r²SCAN gives Ba$_{2}$In$_{3}$Mg$_{6}$ in P-62m (remark: metallic, and in good metals electrons carry most of the heat) a Pugh's ductility index (B/G) of 1.98, a speed of sound (longitudinal) of 3.73 km/s, a shear sound velocity of 2.05 km/s, an average acoustic velocity of 2.28 km/s, a θ$_{D}$ of 218 K and a minimum lattice thermal conductivity κ$_{min}$ of 0.45 W/m-K.
r2SCAN+rVV10 gives amorphous Si79P15Al6 oxide (remark: a learned potential made the glass; the cells have voids) an electronic contribution to the dielectric constant of 2.18 and a relative permittivity ε$_{r}$ (static) of 3.98.
r²SCAN predicts that LaP$_{2}$ in P2$_{1}$/c has a nearest-neighbour spacing d(P–P) of 2.21 angstrom and a d$_{NN}$(La–P) of 2.98 angstrom.
r²SCAN gives ordered ScTe$_{0.5}$Se$_{0.5}$ in P6$_{3}$/mmc an EFG tensor eigenvalue V$_{zz}$ for Sc of -0.51 ×10²¹ V/m², a (V$_{xx}$ − V$_{yy}$)/V$_{zz}$ at the Sc site of 0.00, a magnitude of e²qQ/h at the Sc site of 2.73 MHz, a highest pure quadrupole resonance frequency of scandium of 0.584 MHz, an EFG tensor eigenvalue V$_{zz}$ for Te of 5.08 ×10²¹ V/m² and a (V$_{xx}$ − V$_{yy}$)/V$_{zz}$ at the Te site of 0.00.
r²SCAN gives Ca$_{2}$GeIr$_{3}$ in R-3m a ħω_p of 3.77 eV, an RMS Fermi velocity of 4.06 ×10⁵ m/s, a product of resistivity and mean free path of 15.2 ×10⁻¹⁶ Ω m², a lowest plasma frequency ω$_{p}$ of 3.60 eV, a largest principal plasma frequency of 4.08 eV and a best-axis ρλ of 14.6 ×10⁻¹⁶ Ω m².
HSE06 with spin–orbit coupling gives electrons in ordered Mg$_{0.5}$Zn$_{0.5}$S in Pmn2$_{1}$ a Seebeck coefficient at 900 K and a carrier concentration of 1e+18 cm⁻³ of -455 μV/K, a Seebeck coefficient at 900 K and a carrier concentration of 1e+19 cm⁻³ of -261 μV/K and a Seebeck coefficient at 900 K and a carrier concentration of 1e+20 cm⁻³ of -101 μV/K.
HSE06 with spin–orbit coupling predicts that electrons in MnO$_{4}$Rb in Pnma (remark: The electrons are so heavy that they may hop rather than move in bands, which the calculation assumes) has a Seebeck coefficient at 600 K and a carrier concentration of 1e+18 cm⁻³ of -818 μV/K, a Seebeck coefficient at 600 K and a carrier concentration of 1e+19 cm⁻³ of -619 μV/K, a Seebeck coefficient at 600 K and a carrier concentration of 1e+20 cm⁻³ of -421 μV/K and a Seebeck coefficient at 600 K and a carrier concentration of 1e+21 cm⁻³ of -226 μV/K.
HSE gives a Cu$_{2}$SSe$_{3}$SnZn(1-10) slab in P1 (top layer CuSnSeS, then CuSe, from the bulk band edges) a surface electron affinity of 4.5 eV.
r²SCAN gives Li4Y3BiSe8 in R-3m a specific heat c$_{v}$ at 298 K of 0.337 kJ/(kg K).
r2SCAN with spin–orbit coupling gives holes in F$_{8}$HfSn$_{2}$ in C2/m a Seebeck coefficient at 600 K and a carrier concentration of 1e+18 cm⁻³ of 700 μV/K, a Seebeck coefficient at 600 K and a carrier concentration of 1e+19 cm⁻³ of 502 μV/K, a Seebeck coefficient at 600 K and a carrier concentration of 1e+20 cm⁻³ of 308 μV/K and a Seebeck coefficient at 600 K and a carrier concentration of 1e+21 cm⁻³ of 143 μV/K.
GGA-PBEsol gives anatase-type O$_{2}$Zr in I4$_{1}$/amd a lowest ω$_{opt}$(Γ) (< 0 if imaginary) of 125.5 cm-1.
r2SCAN with spin–orbit coupling gives AgBa$_{8}$Bi$_{5}$ in I-4 a valence-band spin-splitting energy of 160 meV, a spin splitting Δ$_{CB}$ of 13 meV and a spin-splitting parameter α of the conduction band of 0.14 eV Å.
r²SCAN gives Ag$_{2}$Au$_{9}$La$_{3}$ in Immm an optical reflectivity R at 450 nm of 42 %, an optical reflectivity R at 550 nm of 51 %, an optical reflectivity R at 633 nm of 59 % and an optical reflectivity R at 650 nm of 61 %.
HSE predicts that InSnIBr2 in C2/m has a formation enthalpy of -0.7 eV/atom.
r²SCAN gives InSr$_{2}$Zn$_{2}$ in Cmmm an EFG tensor eigenvalue V$_{zz}$ for Sr of 1.60 ×10²¹ V/m², a (V$_{xx}$ − V$_{yy}$)/V$_{zz}$ at the Sr site of 0.95, a magnitude of e²qQ/h at the Sr site of 11.8 MHz, a highest pure quadrupole resonance frequency of strontium of 1.82 MHz, an EFG tensor eigenvalue V$_{zz}$ for Zn of 5.35 ×10²¹ V/m² and a (V$_{xx}$ − V$_{yy}$)/V$_{zz}$ at the Zn site of 0.44.
r²SCAN predicts that CaCu$_{2}$Ga$_{3}$ in P6/mmm has a ħω_p of 6.12 eV, an RMS Fermi velocity of 9.97 ×10⁵ m/s, a product of resistivity and mean free path of 13.5 ×10⁻¹⁶ Ω m², a lowest plasma frequency ω$_{p}$ of 6.02 eV, a largest principal plasma frequency of 6.17 eV and a best-axis ρλ of 13.5 ×10⁻¹⁶ Ω m².
PBEsol+DMFT at 600 K gives ZrMoN2 in Pnma a smaller of the magnetic-ion shares of the valence and conduction band edge states in DMFT, taken as 0 when no gap exists or a wide band sets it of 0.00 %.
r2SCAN+U predicts that ClCsMn$_{2}$O$_{7}$V$_{2}$ in Pma2 has an upper-bound estimate of the polarization reversal barrier E$_{b}$ of 130 meV/atom and an energy of the nonpolar reference structure relative to the polar phase of 20.5 meV/atom.
r2SCAN+rVV10 and r2SCAN predicts that Sr4GeTe5 in I4 has a Frohlich coupling strength for holes of 3.19, an E$_{b}$ (hole polaron) of 48 meV, a h⁺ polaron eff. mass of 1.6 m0 and a mean energy of the longitudinal polar phonons of 14 meV.
r2SCAN+rVV10 predicts that As$_{2}$BaF$_{12}$ in P1 has a conduction-band effective mass at 14° from the a axis of 0.95 m0, an effective electron mass at 30° to the [111] direction of 0.97 m0 and an effective electron mass at 12° to the [11−1] direction of 1.0 m0.
r²SCAN predicts that the (10-1) surface of Gd2Si2O7 in P21/c (ending in O over O, O and O) has an out-of-plane displacement of outer oxygen atoms (positive away from the slab centre) of 0.04 angstrom.
r²SCAN gives FeLa$_{2}$NPd in P4/mmm a d$_{NN}$(Fe–N) of 1.83 angstrom, a d$_{NN}$(La–N) of 2.63 angstrom and a d$_{NN}$(La–Pd) of 3.21 angstrom.
vdW-DF3-opt2 gives Al$_{2}$FeO$_{4}$ spinel an elastic constant C$_{33}$ of 250 GPa, an elastic constant C$_{44}$ of 106 GPa and an elastic constant C$_{66}$ of 106 GPa. Experimentally, Al2FeO4 (Fd-3m) has a C44 of 133.5 GPa (single crystal, MHz ultrasonics).
r²SCAN predicts that CdAsP in Pna21 has a G of 26 GPa and a modulus of elasticity in tension of 67 GPa.
r²SCAN gives Pd2GaAl2 in P-3m1 an EFG tensor eigenvalue V$_{zz}$ for Pd of -1.69 ×10²¹ V/m², a (V$_{xx}$ − V$_{yy}$)/V$_{zz}$ at the Pd site of 0.00, a magnitude of e²qQ/h at the Pd site of 26.9 MHz, a highest pure quadrupole resonance frequency of palladium of 8.08 MHz, an EFG tensor eigenvalue V$_{zz}$ for Ga of 12.0 ×10²¹ V/m² and a (V$_{xx}$ − V$_{yy}$)/V$_{zz}$ at the Ga site of 0.00.
r²SCAN gives In$_{5}$IrLa$_{3}$ in P-62m a G of 38.2 GPa, a modulus of elasticity in tension of 95.7 GPa, a Poisson's ratio of 0.25, a mass density of 8.14 g cm⁻³, a B of 64.7 GPa and a universal anisotropy index A^U of 0.26.
BEEF-vdW gives Al$_{11}$NaO$_{17}$ in P6$_{3}$/mmc an isotropic shear modulus of 68.0 GPa, a Young's modulus (isotropic average) of 177 GPa, a polycrystalline Poisson's ratio ν of 0.304, an elastic constant C$_{11}$ of 313 GPa, an elastic constant C$_{12}$ of 127 GPa and an elastic constant C$_{13}$ of 62.1 GPa. Experiment gives it a Young's modulus of 210 GPa (beta alumina, ceramic, nominal composition), a Poisson's ratio of 0.25 (beta alumina, ceramic, nominal composition), a C11 of 338 GPa (beta alumina, single crystal, inelastic neutron scattering) and a C12 of 136 GPa (beta alumina, single crystal, optical interferometry).
r²SCAN predicts that the neutral Mo vacancy (V$_\text{Mo}$) in tetragonal BMo (Mo-rich) has an unrelaxed defect formation energy of 2.64 eV and a variation of the total magnetic moment of 0.0 μ_B.
r2SCAN with HSE06 band edges predicts that the Al vacancy (V$_\text{Al}$) in ordered Ga$_{0.875}$Al$_{0.125}$P in F-43m (remark: further charges may be stable) has a number of unpaired electrons (q = +1) of 0.00, a number of unpaired electrons (q = -2) of 1 and a number of unpaired electrons (q = -3) of 0.00.
r²SCAN gives Ca$_{3}$InO in P6$_{3}$/mmc an absorption cross section per particle volume (C$_{abs}$/V) for a small sphere immersed in water, 400 to 700 nm of 27 μm²/μm³ and an absorption cross section per particle volume (C$_{abs}$/V) for a small sphere immersed in water, 700 to 1350 nm of 8.3 μm²/μm³.
r²SCAN predicts that a random alloy of BaTi0.381Sn0.619O3 in Pm-3m has a ΔE$_{mix}$ of -1.7 meV/atom, an alloy interaction parameter of -0.035 eV per shared site, a mass density of 6.75 g cm⁻³ and a deviation from Vegard's law, (V − V$_{Vegard}$)/V$_{Vegard}$ of 0.4 %.
r2SCAN+rVV10 gives the (211) surface of Ru2VGe in Fm-3m a surface energy σ of 2.5 J/m^2.